Al3ZnPd4 (R-3m, no. 166)
functional: r²SCAN
D_calc: 8.40 g/cm³
energy above the convex hull of competing phases: 21 meV per atom
cohesion energy: 4.40 eV atom⁻¹
D(E_F): 0.33 per eV per atom

CuSi2 (Fm-3m)
functional: r²SCAN
D_calc: 4.50 g/cm³
cohesion energy: 4.16 eV atom⁻¹
D(E_F): 0.313 per eV per atom

amorphous Sb38Ge23S39
functional: r2SCAN+rVV10
remark: a learned potential made the glass
material density: 4.60 g/cm³

Sn4Pd3NiBa2 (P-4m2, no. 115)
functional: r²SCAN
D_calc: 7.78 g/cm³

TiNbRh6Ga4 (Cmmm)
functional: r²SCAN
D_calc: 10.19 g/cm³
mean nearest-neighbour (NN) spacing: 2.608 angstrom
cell parameter a: 5.826 angstrom
b: 19.93 angstrom
c lattice constant: 2.911 angstrom
mean distance between the gallium site and the 14 closest atoms: 2.780 angstrom

Pd6Fe (C2/m, no. 12)
functional: r²SCAN
D_calc: 11.26 g/cm³
energy above the convex hull of competing phases: 10 meV per atom
cohesion energy: 4.29 eV atom⁻¹
D(E_F): 0.74 per eV per atom

a-Al0.39Si0.31Hf0.21Zr0.09O0.722N0.722
functional: r2SCAN+rVV10
remark: a learned potential made the glass
material density: 5.02 g/cm³

VO2 (vanadium dioxide) (I41/amd, no. 141)
functional: r2SCAN+U
D_calc: 4.19 g/cm³
experimental value: VO2 (P21/c): density 4.65 g/cm³ (specific gravity)

Re2PCl13 (P21/m, no. 11)
functional: r2SCAN+rVV10
D_calc: 3.49 g/cm³
energy above the convex hull of competing phases: -8 meV per atom
cohesion energy: 3.20 eV atom⁻¹

amorphous Si41Ta36Mg23 oxynitride with 7% N
functional: a learned potential
mass density ρ_m: 4.621 g/cm³
atomic density (N): 71.602 atoms/nm³
mean cation coordination number: 4.711

GaPd2Zr (Fm-3m, no. 225)
functional: r²SCAN
D_calc: 9.423 g/cm³
mean nearest-neighbour (NN) spacing: 2.776 angstrom
cell parameter a: 6.411 angstrom
mean distance between the gallium site and the 8 closest atoms: 2.776 angstrom
experimental value: a = 6.375 Å (polycrystal, powder XRD)

V2Mn3Al (Cmmm)
functional: r²SCAN
D_calc: 5.93 g/cm³
energy above the convex hull of competing phases: 3 meV per atom
cohesion energy: 4.07 eV atom⁻¹
D(E_F): 0.31 per eV per atom